Simulation summary

1. hexagonal MoN2 [P6_3/mmc], uniaxial strain ε = +0.8% along [1-100]: r2SCAN meta-GGA computed band gap 1.19 eV
2. monoclinic Cd2MgSeSTe [Cm], ε_biax = +1% in the (001) plane: HSE06 hybrid DFT computed band gap 1.94 eV
3. Ba4CaTiNb2O12 [R3m]: HSE06 hybrid DFT computed band gap 4.14 eV
4. orthorhombic PdFr2Te2 [Immm]: HSE06 hybrid DFT computed band gap 1.27 eV
5. tetragonal Au2Pd4PtCu [I4/mmm]: DFT-LDA computed band gap 0.00 eV
6. Sc2MgS4 thiospinel: GW (G₀W₀@r2SCAN) computed band gap 3.38 eV [expt.: band gap = 3.0 eV (powder, 300 K, optical)]
7. orthorhombic Sc2Te3 [Immm]: HSE06 hybrid DFT computed band gap 0.72 eV
8. tetragonal Cu2SrO2 [I4_1/amd]: rev-vdW-DF2 computed band gap 1.89 eV [expt.: band gap = 3.3 eV (298 K)]
9. monoclinic Nb2MnTe4 [C2/m]: r2SCAN meta-GGA computed band gap 0.00 eV
10. B4 ZnO, ε_biax = +0.8% in the (11-20) plane: HSE06 hybrid DFT computed band gap 2.29 eV [expt.: unstrained ZnO (P63mc): band gap = 3.2 eV (300 K)]
11. monoclinic InAu2Cu2 [C2/m]: r2SCAN meta-GGA computed band gap 0.00 eV
12. corundum-type In2O3, uniaxial strain ε = -1.5% along [1-100]: BLYP computed band gap 1.23 eV [expt.: unstrained In2O3 (corundum (α), R-3c): optical gap = 3.7 eV]